First-principles data

trigonal Cr$_{3}$SBr$_{7}$ in P3m1, No. 156 was studied in r2SCAN+U+rVV10, where its hole effective mass m$_{h}$* in the (001) plane equals 3.0 mₑ and its hole effective mass along the c axis equals 5.1 mₑ.
Within r2SCAN, LaMgZn17 in R3m is found to have an electronic density of states at the Fermi level N(E$_{F}$) of 0.22 per eV per atom.
hexagonal intermetallic SrPt$_{3}$Sn$_{2}$ in P6/mmm, No. 191 was studied in HSE06, where its mean density of states in a window of roughly ±0.2 eV centred on E$_{F}$ equals 0.479 states/eV per atom.
Within r2SCAN, tetragonal intermetallic ZrPd$_{8}$ in I4/mmm, No. 139 is found to have a C$_{33}$ of 222.7 GPa, a C$_{44}$ of 87.78 GPa, a Poisson's ratio from the Hill-averaged bulk and shear moduli of 0.355, a polycrystalline longitudinal sound velocity of 4.797 km/s, an isotropic aggregate V$_{S}$ of 2.277 km/s and a Debye temperature derived from elastic moduli of 306.4 K.
Within r2SCAN+rVV10, PuCsBr6 in #166 is found to have a ΔE$_{hull}$ of 82 meV atom⁻¹, an E$_{coh}$ per atom of 3.16 eV atom⁻¹, a calculated density of 4.87 g cm⁻³ and a formation enthalpy with spin-orbit coupling of -1.525 eV atom⁻¹.
Within r2SCAN+rVV10, C16H14N4O2S in P-1 is found to have a ΔH$_{f}$ of -0.06 eV atom⁻¹.
A neutral Ru antisite on the P site in tetragonal YbRu$_{2}$P$_{2}$ (ytterbium ruthenium phosphide) in I4/mmm, No. 139 (25-site supercell) was studied in PBEsol (remark: doubtful: the average over energy may be far from the value at the Fermi level itself, and can even change the other way), where its mean density of states in a window of roughly ±0.4 eV centred on E$_{F}$ equals 2.209 states/eV per atom.
Cu2HgSnTe2Se2 in #5 (at a temperature of 300 K) was studied in r2SCAN+rVV10, where its lattice contribution to the thermal conductivity equals 1.8 W/m-K, its lattice thermal conductivity κ$_{pure}$ of isotopically pure material equals 1.8 W/m-K, its lattice thermal conductivity of a polycrystal with 100 nm grains equals 1.1 W/m-K, its thermal diffusivity due to phonons equals 1.2 mm²/s, its C$_{V}$ equals 1.49 MJ/(m³ K) and its heat-capacity-weighted anharmonic linewidth (% of frequency) equals 3.4.
Within r2SCAN, monoclinic intermetallic Pd$_{3}$Ag$_{4}$ in C2/m, No. 12 is found to have a free-carrier plasma energy without interband screening of 6.00 eV, a lowest principal unscreened plasma frequency of 5.50 eV, a localised surface plasmon Q factor (−ε$_{1}$/ε$_{2}$) for 633 nm light of 0.51, a solar-weighted absorptance of an optically thick sample of 34 %, a visible transmittance T$_{vis}$ at a film thickness of 10 nm of 30 % and a spectral width of the hyperbolic regime of 0.00 eV.
amorphous (Si$_{0.92}$Zr$_{0.08}$)O$_{2}$ was studied in r2SCAN+rVV10 (remark: a learned potential made the glass), where its high-frequency dielectric constant equals 2.29 and its ε$_{s}$ equals 4.34.
Within r2SCAN, the WB/GaAs(100) interface is found to have an interfacial energy γ of 2.05 J/m2.
rhombohedral intermetallic YRh$_{4}$GaSn$_{2}$ in R-3m, No. 166 was studied in r2SCAN, where its shear modulus μ equals 35.3 GPa, its Young modulus equals 97.3 GPa, its Poisson's ratio equals 0.38, its calculated density equals 9.82 g cm⁻³, its B equals 120 GPa and its A^U equals 1.3.
trigonal CsW$_{3}$Cl$_{9}$ (cesium tungsten chloride) in P-3, No. 147 was studied in r2SCAN+U+rVV10 shifted to the HSE06 gap, where its RI at 589 nm (polarization ⊥ c) equals 2.53 and its refractive index for 589 nm light polarised parallel to the c-axis equals 2.49.
tetragonal intermetallic TaRhCoZn in I-4m2, No. 119 (P = 5 GPa) was studied in MACE-MPA-0 (machine-learned potential), where its lowest optical-branch frequency at the BZ center (negative for an imaginary mode) equals 124.3 cm⁻¹.
Within r2SCAN+rVV10, hexagonal Ca(SH)Br in P6$_{3}$mc, No. 186 is found to have a ⟨q$_{Bader}$⟩(Ca) of 1.56 e, a ⟨q$_{Bader}$⟩(H) of 0.02 e, a ⟨q$_{Bader}$⟩(S) of -0.79 e and a ⟨q$_{Bader}$⟩(Br) of -0.79 e.
Within HSE06, tetragonal Zr$_{3}$Ni$_{4}$Bi$_{2}$Sb$_{2}$ (zirconium nickel bismuth antimonide) in I-42m, No. 121 is found to have a computed band gap E$_{g}$ of 0.63 eV.
Within r2SCAN, Ag substituting for Zn in CaRhZn in C2/m (1 in 12) is found to have a cell length a of 9.187 Å, a unit-cell parameter b of 5.284 Å, a unit-cell parameter c of 5.656 Å, an avg. dopant–NN distance (6 neighbors) of 2.730 Å and a relative change in volume per atom of 0.639 %.
Within r2SCAN, tetragonal intermetallic Mg$_{3}$RhPd$_{2}$ in P4/mmm, No. 123 is found to have a real dielectric function ε$_{1}$(633 nm) of -11 and an imaginary part of the dielectric function at 633 nm of 13.
Within r2SCAN+rVV10, tetragonal Ba$_{4}$SnP$_{4}$ (barium tin phosphide) in P4$_{2}$/nmc, No. 137 is found to have a VBM-referenced center of mass of the occupied P 3p partial DOS of -1.23 eV.
rhombohedral intermetallic Ba$_{2}$CaPt$_{7}$Al$_{2}$ in R-3m, No. 166 was studied in r2SCAN, where its reflectance at 450 nm equals 52 %, its reflectance at 550 nm equals 56 %, its reflectance at 633 nm equals 56 % and its reflectance at 650 nm equals 56 %.
H4B2O4 in P21/c was studied in PBEsol, where its mean atomic volume equals 9.6 Å³/atom. When it is measured, the volume is 8.98 Å³/atom (273 K, diffraction).
Within HSE06+D3, ruarsite (RuAsS) in P21/c is found to have a total magnetic moment per atom of 0.00 Bohr magnetons per atom.
rhombohedral GaSbO$_{3}$ in R3m, No. 160 (P = 1.5 GPa) was studied in PBEsol (remark: without LO-TO splitting), where its maximum zone-center phonon frequency (no LO-TO splitting) equals 670 cm⁻¹.
Rb2PaF7 in C2/c was studied in r2SCAN, where its r2SCAN band gap before spin-orbit correction equals 4.68 eV.
Within HSE06, Si on a lattice site next to the H interstitial in diamond-cubic Ge is found to have a pairing energy (Si$_{\mathrm{Ge}}$ (q = 0) + H$_{\mathrm{i}}$ (q = +1) ⇌ (Si$_{\mathrm{Ge}}$–H$_{\mathrm{i}}$) (q = +1), energy released on pairing) of 0.03 eV and a pairing energy (Si$_{\mathrm{Ge}}$ (q = 0) + H$_{\mathrm{i}}$ (q = -1) ⇌ (Si$_{\mathrm{Ge}}$–H$_{\mathrm{i}}$) (q = -1), energy released on pairing) of 0.35 eV.
tetragonal CoNi$_{8}$Sn$_{2}$S$_{2}$ (cobalt nickel tin sulfide) in I-4m2, No. 119 was studied in r2SCAN, where its computed band gap E$_{g}$ equals 0.00 eV.
Within r2SCAN shifted to the HSE06 gap, rhombohedral La$_{6}$AmO$_{12}$ (lanthanum americium oxide) in R-3, No. 148 is found to have a static index of refraction (electronic only) of 2.10, an electronic part of the relative permittivity (ε$_{el}$) of 4.43, an index of refraction at 589 nm of 2.27, an optical anisotropy Δn in the long-wavelength limit of 0.068, a birefringence (λ = 589 nm) of 0.136 and a direct-transition absorption onset at α = 1 × 10⁴ cm⁻¹ of 2.18 eV.
Sc5InAl4 in P4/mmm was studied in r2SCAN, where its ε$_{2}$ at 0.5 eV excluding the intraband (Drude) term equals 22, its ε$_{2}$ at 0.75 eV excluding the intraband (Drude) term equals 19, its ε$_{2}$ at 1 eV excluding the intraband (Drude) term equals 23, its ε$_{2}$ at 1.25 eV excluding the intraband (Drude) term equals 30, its ε$_{2}$ at 1.5 eV excluding the intraband (Drude) term equals 36 and its ε$_{2}$ at 2 eV excluding the intraband (Drude) term equals 27.
Within r2SCAN+rVV10, CeAg3I8 in R-3m is found to have a J$_{s}$ of 0.027 T and a P(E$_{F}$) of -57 %.
Within r2SCAN, tetragonal intermetallic La$_{5}$Zn$_{4}$Sn in P4/mmm, No. 123 is found to have a slope of ln(magnetic moment) vs. ln(volume) of 4.32 and a B of 49.7 GPa.
Within r2SCAN, orthorhombic La$_{3}$SiN$_{4}$F in Pnma, No. 62 (600 K) is found to have a lattice contribution to the thermal conductivity of 1.5 W/m-K, a lattice thermal conductivity κ$_{pure}$ of isotopically pure material of 1.5 W/m-K, a lattice thermal conductivity of a polycrystal with 100 nm grains of 1.4 W/m-K, a thermal diffusivity due to phonons of 0.58 mm²/s, a C$_{V}$ of 2.61 MJ/(m³ K) and a heat-capacity-weighted anharmonic linewidth (% of frequency) of 6.1.
Within r2SCAN, orthorhombic intermetallic Mn$_{6}$Ga$_{5}$Al in Cmmm, No. 65 is found to have a plasma frequency ω$_{p}$ of 3.50 eV, a root-mean-square Fermi velocity of 4.45 ×10⁵ m/s, a ρλ of 19.5 ×10⁻¹⁶ Ω m², a lowest plasma frequency ω$_{p}$ of 2.88 eV, a plasma frequency along the direction where it is highest of 4.42 eV and a ρλ product along the best axis of 12.5 ×10⁻¹⁶ Ω m².